{"formula": "LaRhAg", "sg": "#51", "xc": "r²SCAN", "La 5d partial density of states at the Fermi level per eV per La atom": 0.47, "La 4f partial density of states at the Fermi level per eV per La atom": 0.057, "Rh 4d partial density of states at the Fermi level per eV per Rh atom": 0.67, "Ag 4d partial density of states at the Fermi level per eV per Ag atom": 0.052}
{"formula": "glassy Al₀.₈₆Hf₀.₀₇Si₀.₀₇O₁.₅₇", "xc": "r2SCAN+rVV10", "remark": "a learned potential made the glass; this method failed its lab check; its conductivities tend to be low", "Allen-Feldman thermal conductivity at 600 K [W/m-K]": 1.68}
{"formula": "Co₃ZnIn₂", "sg": "#123", "xc": "r²SCAN", "interband imaginary permittivity ε″ at 0.5 eV": 50, "interband imaginary permittivity ε″ at 0.75 eV": 21, "interband imaginary permittivity ε″ at 1 eV": 22, "interband imaginary permittivity ε″ at 1.25 eV": 29, "interband imaginary permittivity ε″ at 1.5 eV": 27, "interband imaginary permittivity ε″ at 2 eV": 19}
{"formula": "K₃TeO₃F₃", "sg": "#146", "case": "under biaxial strain of -1.5% in the (0001) plane", "xc": "r²SCAN", "strain energy per atom [meV/atom]": 1.964, "avg. in-plane stress (+ = tension) [GPa]": -1.055}
{"formula": "amorphous Si46Mg22Al17Zr15 oxide", "xc": "r2SCAN+rVV10", "remark": "a learned potential made the glass", "optical dielectric constant": 2.77, "static dielectric constant": 8.08}
{"formula": "Na₂SnGe₂O₆(OH)₂", "sg": "#2", "case": "positive charge carriers (holes)", "xc": "HSE06 with spin–orbit coupling", "remark": "The holes are so heavy that they may hop rather than move in bands, which the calculation assumes", "peak τ-scaled power factor σS²/τ at room temperature [×10¹⁰ W/(m K² s)]": 4.1, "peak τ-scaled power factor σS²/τ at 600 K [×10¹⁰ W/(m K² s)]": 4.2, "peak τ-scaled power factor σS²/τ at 900 K [×10¹⁰ W/(m K² s)]": 5.8}
{"formula": "CoSiN₂", "sg": "#194", "xc": "r²SCAN", "lowest ω_opt(Γ) (< 0 if imaginary) [cm-1]": 103.2}
{"formula": "Ni₂₀Ga₃B₆", "sg": "#225", "xc": "r²SCAN", "Ni 3d partial density of states at the Fermi level per eV per Ni atom": 0.50, "Ga 4s partial density of states at the Fermi level per eV per Ga atom": 0.023, "Ga 4p partial density of states at the Fermi level per eV per Ga atom": 0.21, "B 2p partial density of states at the Fermi level per eV per B atom": 0.18}
{"formula": "L12 Au3Ni", "sg": "Pm-3m", "xc": "GGA-PBEsol", "enthalpy of formation [eV/atom]": 0.08}
{"formula": "Ca₆Mg₂N", "sg": "#225", "xc": "SOGGA", "enthalpy of formation [eV/atom]": -0.32}
{"formula": "Sn₂S₃ (ditin trisulfide)", "sg": "#11", "xc": "r2SCAN+rVV10", "mean atomic volume [Å³/atom]": 24.2, "experiment": "Sn2S3 (Pnma): volume = 23.28 Å³/atom (diffraction)"}
{"formula": "LaPdPtGe₂", "sg": "#129", "xc": "r²SCAN", "electric field gradient Vzz at La [×10²¹ V/m²]": 3.81, "asymmetry parameter of the electric field gradient at La": 0.00, "modulus of the lanthanum nuclear quadrupole coupling e²Qq/h [MHz]": 19.0, "max. NQR freq. (La) [MHz]": 4.06, "electric field gradient Vzz at Pd [×10²¹ V/m²]": 2.72, "asymmetry parameter of the electric field gradient at Pd": 0.00}
{"formula": "Tb2SnI2", "sg": "R-3m", "xc": "r2SCAN+rVV10 shifted to the HSE06 gap", "refractive index in the long-wavelength limit": 3.80, "optical permittivity ε_opt": 14.4, "n(589 nm)": 2.17, "Δn (long-wavelength limit)": 1.258, "optical anisotropy Δn (589 nm)": 1.826, "absorption threshold for vertical transitions at α = 1 μm⁻¹ [eV]": 0.75}
{"formula": "CaZn₂As₂", "sg": "#164", "case": "La incorporated on the Ca sublattice, growth conditions giving the lowest defect formation energy", "xc": "r2SCAN with HSE06 band edges", "formation energy (EF = Eg/2) [eV]": 0.28}
{"formula": "Tl/GaSb (110) stack", "xc": "r2SCAN with HSE06 band edges", "remark": "this method failed a lab check: a barrier's change between two contacts on one III–V crystal; this method failed a lab check: a barrier's change between two nitrides or other such compounds on Si or Ge", "φBn [eV]": 0.48, "φBp [eV]": 0.06}
{"formula": "C₂H₃Cd₂N₃O₅S", "sg": "#15", "xc": "r2SCAN+rVV10", "E_above_hull [meV/atom]": 175, "cohesive energy of the solid [eV/atom]": 4.35, "density [g/cc]": 3.73}
{"formula": "InBr₂F", "sg": "#12", "xc": "r2SCAN+rVV10", "mean atomic volume [Å³/atom]": 28.1}
{"formula": "Pt3FePdNi3", "sg": "P4mm", "xc": "MACE-MPA-0 (machine-learned potential)", "enthalpy of formation [eV/atom]": -0.09}
{"formula": "K₃Ce₂NpSe₆", "sg": "#12", "xc": "r2SCAN+rVV10", "saturation magnetisation μ_0M_s [T]": 0.19}
{"formula": "Tl₂LaBiSe₄", "sg": "#10", "xc": "r2SCAN+rVV10 shifted to the HSE06 gap", "calculated blueshift of the absorption onset from the bandgap [eV]": 0.69, "absorption threshold for vertical transitions at α = 10 μm⁻¹ [eV]": 2.35, "absorption coefficient at 589 nm from direct transitions [per μm]": 6.0, "maximum theoretical PV efficiency for a 0.5-micrometer-thick absorber (direct absorption only) [%]": 15.1}
{"formula": "Sc₂Pd₄GaAl", "sg": "#123", "xc": "r²SCAN", "enthalpy of formation [eV/atom]": -0.92}
{"formula": "Ca₄Mg", "sg": "#9", "case": "neutral interstitial N atom, calcium-rich, 30 atoms/cell", "xc": "GGA-PBEsol", "energy of formation [eV]": -2.16}
{"formula": "NaPbBrF₂", "sg": "#99", "xc": "r2SCAN with spin–orbit coupling", "valence-band spin splitting [meV]": 170, "conduction-band spin splitting Δc [meV]": 8, "k-linear conduction-band spin-splitting coefficient [eV Å]": 0.26}
{"formula": "spinel cadmium dichromium tetraoxide", "xc": "r2SCAN+U", "CBM effective mass [m_0]": 0.57}
{"formula": "Ag2SnSiS4", "sg": "Pmn21", "xc": "r²SCAN", "remark": "signs depend on the cell's orientation", "piezo constant e15 [C/m²]": 0.14, "piezo constant e24 [C/m²]": -0.22, "piezo constant e31 [C/m²]": 0.01, "piezo constant e32 [C/m²]": -0.14, "piezo constant e33 [C/m²]": 0.45}
{"formula": "ZrNbO₄", "sg": "#109", "xc": "r²SCAN", "electric field gradient Vzz at Zr [×10²¹ V/m²]": 7.14, "asymmetry parameter of the electric field gradient at Zr": 0.17, "modulus of the zirconium nuclear quadrupole coupling e²Qq/h [MHz]": 30.4, "max. NQR freq. (Zr) [MHz]": 9.07, "electric field gradient Vzz at Nb [×10²¹ V/m²]": -2.24, "asymmetry parameter of the electric field gradient at Nb": 0.31}
{"formula": "TiPdNiAl", "sg": "#216", "xc": "MACE-MPA-0 (machine-learned potential)", "enthalpy of formation [eV/atom]": -0.65}
{"formula": "Sc₃GaO", "sg": "#221", "xc": "r²SCAN", "mean atomic volume [Å³/atom]": 16.3}
{"formula": "Ti₃Mn₂Ga", "sg": "#123", "xc": "r²SCAN", "modulus of the gallium nuclear quadrupole coupling e²Qq/h [MHz]": 14.6, "max. NQR freq. (Ga) [MHz]": 7.30}
{"formula": "V₄Al₅", "sg": "#12", "xc": "r²SCAN", "mean atomic volume [Å³/atom]": 14.8}
{"formula": "Sb(TeO₃)Cl", "sg": "#62", "xc": "HSE", "calculated bandgap energy [eV]": 4.48}
{"formula": "wurtz-stannite Li₂CdSnS₄", "case": "Li antisite on the Sn site, growth conditions giving the lowest defect formation energy", "xc": "r2SCAN with HSE06 band edges", "formation energy (EF = Eg/2) [eV]": 2.45}